Calculated properties

| Crystal | Space group | System | Functional | Remark | Result | measured |
|---|---|---|---|---|---|---|
| AuZn4 intermetallic | I4/mmm | - | MACE-MPA-0 (machine-learned potential) | - | Voigt–Reuss–Hill shear modulus 15.76 GPa; Young's modulus E in the Hill approximation 44.37 GPa; ν_VRH 0.408; longitudinal sound speed in the polycrystalline material 3.233 km/s; speed of sound (shear waves, polycrystal) 1.276 km/s; elastic Debye temperature θD 171.8 K | - |
| TlAcI | R-3m | - | r2SCAN+rVV10 | - | rms vibrational amplitude of thallium along a single axis at T = 298 K 0.114 angstrom; rms vibrational amplitude of actinium along a single axis at T = 298 K 0.111 angstrom; rms vibrational amplitude of iodine along a single axis at T = 298 K 0.135 angstrom | - |
| Y6Sb2Te3Se | C2/m | - | r2SCAN+rVV10 | - | σ_abs/V for a small spherical nanoparticle in water at λ = 400–700 nm 14 μm²/μm³; σ_abs/V for a small spherical nanoparticle in water at λ = 700–1350 nm 18 μm²/μm³ | - |
| AgZn2InS4 (silver zinc indium sulfide) | I-42m | (001)-oriented surface, top layer half a plane of Zn, then 2 S, from the bulk band edges | HSE | - | E_vac − E_CBM 3.92 eV | - |
| Sc5CdZn4 intermetallic | P4/mmm | - | r²SCAN | - | ε′(633 nm) 0.97; imaginary relative permittivity (2nk) at 633 nm 17 | - |
| CF2Ti2 | R-3m | - | r2SCAN+rVV10 | - | net magnetic moment μ 0.00 μB per atom | - |
| PtSnSe4 (platinum tin selenide) | P2/m | calculated at 300 K | r2SCAN+rVV10 | - | median free path ℓ of the phonons that carry heat 61 nm; median vg (heat carriers) 2.3 km/s; median heat-carrier lifetime 22 ps | - |
| CaSc5Mn3 intermetallic | P1 | - | r²SCAN | - | ρ_calc 3.27 g/cm^3; ΔE vs. competing phases 122 meV atom⁻¹; cohesive energy 3.49 eV/atom; total DOS at the Fermi energy 0.95 per eV per atom | - |
| AsMgPSi | I212121 | As-on-P antisite, at the allowed chemical potentials that minimize its formation energy | r2SCAN with HSE06 band edges | - | E_form at the VBM (q = +2) 0.62 eV; E_form at the VBM (q = +1) 0.26 eV; E_form at the VBM (q = 0) 0.00 eV | - |
| C10H9Cl2NO3 | P-1 | - | r2SCAN+rVV10 | - | Bader partial charge averaged over C sites 0.39 e; Bader partial charge averaged over H sites 0.19 e; Bader partial charge averaged over O sites -1.25 e; Bader partial charge averaged over N sites -1.34 e; Bader partial charge averaged over Cl sites -0.25 e | - |
| LiAu2Sn intermetallic | Fm-3m | - | GGA-PBEsol | - | E_f -0.39 eV/atom | - |
| Bi3GeS6 | Cmc21 | - | r2SCAN+rVV10 | - | 6s orbital population per Bi atom (occupied states) 2.0; centroid of the occupied Bi 6s PDOS (EF = 0) -11.56 eV; 6p orbital population per Bi atom (occupied states) 2.2; 4s orbital population per Ge atom (occupied states) 1.3; centroid of the occupied Ge 4s PDOS (EF = 0) -11.47 eV; 4p orbital population per Ge atom (occupied states) 2.2 | - |
| Ba8CuO24W3Y4 | I4/mmm | - | r2SCAN+U+rVV10 | - | ρ_calc 6.87 g/cm^3; ΔE vs. competing phases 19 meV atom⁻¹ | - |
| InSe2 (indium selenide) | C2/m | - | r2SCAN+rVV10 | - | elastic modulus c11 73.4 GPa; elastic modulus c12 27.6 GPa; elastic modulus c13 18.5 GPa; elastic modulus c22 104 GPa; elastic modulus c23 13.5 GPa; elastic modulus c33 38.3 GPa | - |
| ErMgSn intermetallic | I4/mmm | - | r²SCAN | - | average atomic basin volume of erbium from Bader analysis 19.1 Å³; average atomic basin volume of magnesium from Bader analysis 10.0 Å³; average atomic basin volume of tin from Bader analysis 45.0 Å³ | - |
| orthorhombic copper germanate | Pmma | under uniaxial strain of -1.5% in the [010] direction | r2SCAN+D3(BJ) | not the ground state | V/N 11.7 Å³/atom | unstrained CuGeO3 (Pmma): volume 11.95 Å³/atom (diffraction) |
| Ag4Zn5Sn | Immm | - | r²SCAN | - | E_f 0.03 eV/atom | - |
| ZrNbMn2Ge2 | P4mm | on the lattice of ZrNbV2Ge2 | LDA | - | net magnetic moment μ 0.70 μB per atom | - |
| C8H24FeN2Se10Sn4 | I-4 | - | r2SCAN+rVV10 shifted to the HSE06 gap | - | refractive index for 589 nm light polarised normal to the c axis 2.54; c-axis refractive index at 589 nm 2.43 | - |
| LaZnInSe3 (lanthanum zinc indium selenide) | P21/m | - | r2SCAN+rVV10 | - | principal EFG component Vzz at the La site -7.16 ×10²¹ V/m²; (Vxx − Vyy)/Vzz at the La site 0.53; magnitude of the La quadrupole coupling constant 35.7 MHz; La NQR frequency ν_NQR (highest line) 7.42 MHz; principal EFG component Vzz at the Zn site 2.27 ×10²¹ V/m²; (Vxx − Vyy)/Vzz at the Zn site 0.28 | - |
| Y3SeP2 | Immm | - | GGA-PBEsol | - | minimum optical phonon frequency ω_min at the Γ point (imaginary modes negative) 105.4 cm-1 | - |
| ZnMnS2 | P3m1 | - | HSE | - | electronic dielectric constant 5.09; n 2.26; optical birefringence 0.005; reflectivity below the band gap 0.149; electronic part of the polarisability (αel) 11.3 Å³ per formula unit | - |
| tetragonal WSi2 (110)/hexagonal MnAs (10-10) interface | - | - | r2SCAN+rVV10 | - | work of separation per unit area 1.85 J/m2; minimum atom–atom distance between film and substrate 2.47 angstrom; work function difference (film minus the substrate) -0.62 eV | - |
| CdGaSbTe | R3m | - | r2SCAN with spin–orbit coupling | The undoped crystal's own electrons and holes change the coefficient by 10 μV/K or more up to 10¹⁸ per cm³ at 300 K, up to 10¹⁹ at 600 K and up to 10¹⁹ at 900 K, and the second set's often at heavier doping and lower temperature too. Those values, of which some even have their sign reversed, hang on the gap, and on giving electrons and holes the same relaxation time. r2SCAN usually makes a gap too narrow. HSE06 gives these bands a gap of 0.41 eV | intrinsic Seebeck coefficient at 300 K with DOS scattering -192 μV/K; intrinsic Seebeck coefficient at 600 K with DOS scattering -101 μV/K; intrinsic Seebeck coefficient at 900 K with DOS scattering -74 μV/K | - |